Calculated properties

Formula  Symmetry  Case  expt.  Functional  Remark  Enthalpy of formation [eV/atom]
Cu₅Au₅Sn₂  P2₁  2 + 2 superlattice  -  PBEsol  -  -0.03
L12 PtNi₃  Pm3̄m  spins ferromagnetic  -  vdW-DF-cx  doubtful: it includes the strain energy of another functional's geometry  -0.06
rock-salt CaS  -  -  formation enthalpy -480 kJ/mol, or -2.5 eV/atom (298 K)  LAK  -  -2.45
Ti4Ga5Sn  P4/m  -  -  r2SCAN  -  -0.45
Mo₂C  P3̄m1  -  Mo2C (phase not stated): formation enthalpy -45.56 kJ/mol (298 K)  HSE06  -  -0.08
CsCu₂Sc₃Se₆  C2/m  -  -  r2SCAN  -  -1.51
kesterite Cu₂HgSnSe₄  -  -  -  PBEsol  -  -0.26
C₂₈H₄₀Cl₄N₂Nb  P1  -  -  r²SCAN+rVV10  -  -0.21